First-principles data

compound & space group & case & theory & remark & result & lab value \\
\hline
HfFeAl & Amm2, no. 38 & - & r2SCAN meta-GGA & - & elastic shear modulus 87 GPa; elastic modulus (E) 215 GPa & - \\
GdSn$_3$ & P4/mmm, no. 123 & - & GGA-PBEsol & - & volume per atom 25.1 A^3/atom & GdSn3 (Pm-3m): volume 25.46 Å³/atom (diffraction) \\
Na2HgSnSSe3 & Cm & - & rev-vdW-DF2 & - & calculated min. direct gap 0.634 eV & - \\
Al$_2$(CN$_2$)$_3$ & R-3c, no. 167 & phosphorus substitutional on nitrogen (P$_{N}$) & HSE06 hybrid DFT & further charges may be stable & (4+/2+) transition level above the valence band 0.75 eV; (4+/2+) transition level below the conduction band 3.43 eV; (2+/0) transition level above the valence band 1.28 eV; (2+/0) transition level below the conduction band 2.89 eV & - \\
La3MoO7 & P212121 & - & r2SCAN+U & - & B$_0$ 118 GPa & - \\
Ba$_6$SnNb$_4$O$_{18}$ & R-3m, no. 166 & niobium antisite on the tin site (Nb$_{Sn}$) & r2SCAN with HSE06 band edges & further charges may be stable & zero-phonon line energy E$_{ZPL}$ for capture of a hole by the defect with charge 0 3.80 eV; E$_{rel}$ (h⁺ capture at q = 0) 0.58 eV; mean energy of the phonons coupled to hole capture by a centre of charge 0 80 meV; lower bound on the HR factor for hole capture at charge 0 7.3; peak emission energy E$_{em}$ for hole capture at charge 0 (if radiative) 3.22 eV & - \\
TaCrCo & Amm2 & - & r2SCAN meta-GGA & - & modulus of the Co atomic spin moment with SO coupling 1.34 μ_B; net spin moment with SOC 1.73 μB per formula unit & - \\
Sb$_2$TeS$_2$ & R-3m, no. 166 & electron carriers & r2SCAN + spin-orbit coupling & The undoped crystal's own electrons and holes change the coefficient by 10 μV/K or more up to 10¹⁹ per cm³ at 900 K, and the second set's often at heavier doping and lower temperature too. Those values hang on the gap, and on giving electrons and holes the same relaxation time. r2SCAN usually makes a gap too narrow. HSE06 gives these bands a gap of 1.08 eV & S (900 K, doping 1e+18 cm⁻³) -279 uV/K; S (900 K, doping 1e+19 cm⁻³) -441 uV/K; S (900 K, doping 1e+20 cm⁻³) -274 uV/K; S (900 K, doping 1e+21 cm⁻³) -130 uV/K & - \\
C$_{28}$H$_8$F$_{10}$S$_4$ & P-1, no. 2 & - & r2SCAN+rVV10 & - & density of states effective mass for electrons 2.1 mₑ; conduction band effective density of states N$_c$ at 300 K 7.7e+19 cm⁻³; splitting between the lowest and second-lowest conduction bands 0.50 eV; valence-band hole effective mass 0.90 mₑ; hole density-of-states effective mass 2.1 mₑ; valence band effective density of states N$_v$ at 300 K 7.8e+19 cm⁻³ & - \\
La3ZnO & Cmcm & - & r2SCAN+rVV10 & metallic, and in good metals electrons carry most of the heat & B/G ratio 2.19; longitudinal speed of sound 3.73 km s⁻¹; transverse sound velocity 1.99 km s⁻¹; mean sound speed 2.22 km s⁻¹; Debye temperature (Θ$_D$) 227 K; κ$_L$,min 0.51 W/(m K) & - \\
W$_3$Ru & Pm-3n, no. 223 & - & OFR2 & - & calculated electronic band gap 0.00 eV & - \\
CsPbBr3 & R-3c & -3% biaxial strain in the (0001) plane & DFT-LDA & - & lowest zone-center optical phonon frequency (negative if imaginary) -31.28 cm-1 & - \\